DFT results

compound & space group & system & measured & method & remark & result \\
\hline
Br2 I4 K2 Pu1 & C2/m, #12 & - & - & r²SCAN+rVV10 & - & electron density of states mass 15 m_e; effective density of conduction states at 300 K 1.5e+21 per cm³; distance to the next conduction band of its spin 0.22 eV; hole mass 1.2 m_e; hole density of states mass 2.1 m_e; effective density of valence states at 300 K 7.6e+19 per cm³ \\
Ru1 Y10 Zn3 & P63/mmc, #194 & ruthenium-99 Mössbauer spectra & - & DFT (r2SCAN) & - & isomer shift against Ru metal (Ru) 0.37 mm/s; quadrupole coupling (Ru) 0.77 mm/s; field gradient Vzz (Ru) 9.92 ×10²¹ V/m²; field gradient's asymmetry (Ru) 0.00 \\
CoSi2/Si (110) contact, with interfacial B & - & - & - & r²SCAN with HSE06 band edges & this method failed its lab check & electron barrier 0.93 eV; hole barrier 0.18 eV \\
Al1 C2 Ga1 Ta4 & P-6m2, #187 & - & - & DFT (r2SCAN) & - & energy of formation -0.61 eV per atom \\
Fm-3m Al(110) on Cmc21 SrBi2Ta2O9(100), fit 2 & - & - & - & r²SCAN+rVV10 with HSE06 band edges & this method failed a lab check: a barrier's change between two metals on one substrate & electron barrier 0.538 eV; hole barrier 3.20 eV \\
Co3InSn2 & P-6m2 & - & - & DFT (r2SCAN) & - & largest atomic moment 1.24 μB; magnetisation 0.00 T; size of the spin polarisation at Fermi level 0.00 %; lead of parallel spins over the best other order -56 meV per magnetic atom \\
Ge1 O4 Pb1 Sr1 & P212121, #19 & - & - & DFT (r2SCAN) & - & mean on site force constant (Sr) 112 N/m; mean on site force constant (Pb) 132 N/m; mean on site force constant (Ge) 570 N/m; mean on site force constant (O) 203 N/m \\
Mn2(SO4)3 & R-3 & - & - & r²SCAN+U & - & bulk over shear modulus 1.29; longitudinal sound speed 5.42 km/s; transverse sound speed 3.35 km/s; mean sound speed 3.70 km/s; Debye temperature 470 K; minimum lattice thermal conductivity 1.2 W/(m K) \\
MgZrZn11 & C2/m & - & - & DFT (r2SCAN) & - & plasma frequency 4.85 eV; rms Fermi velocity 7.46 ×10⁵ m/s; resistivity times mean free path 17.5 ×10⁻¹⁶ Ω m²; lowest plasma frequency 4.46 eV; highest plasma frequency 5.34 eV; resistivity times mean free path along best axis 14.3 ×10⁻¹⁶ Ω m² \\
P63/mmc Ti2AlN(0001) on R-3m KTbS2(0001) & - & - & - & r²SCAN+rVV10 & this method failed a lab check: work of separation & work of separation 0.32 J/m² \\
Bi2 Ge1 Te4 & R-3m, #166 & - & band gap = 0.2 eV & G0W0@r²SCAN & - & calculated band gap by G0W0 0.77 eV \\
Hg1 P2 & Pna21, #33 & uniaxial ε_[001] = +1.5%, ε⊥ = 0 & - & DD-PBE0+SOC & - & calculated band gap 1.58 eV \\
Cu5 O12 P2 & P-1, #2 & - & - & r²SCAN shifted to the HSE06 gap & - & refractive index at 589 nm (at 20° from a) 3.08; refractive index at 589 nm (at 29° from c) 3.59; refractive index at 589 nm (at 41° from b) 4.58 \\
Ti4Pt2O & Fd-3m & - & - & DFT (r2SCAN) & - & states at the Fermi level per eV per atom of its element (Ti 3d) 1.09; states at the Fermi level per eV per atom of its element (Pt 5d) 0.34; states at the Fermi level per eV per atom of its element (O 2p) 0.037 \\
Ba1 Ca1 In6 O12 Sr1 & P-6, #174 & (10-11) surface & - & DFT (r2SCAN) & - & surface energy 1.34 J/m² \\
TiV4W5 & P4/mmm & - & - & DFT (r2SCAN) & - & bulk modulus 242 GPa \\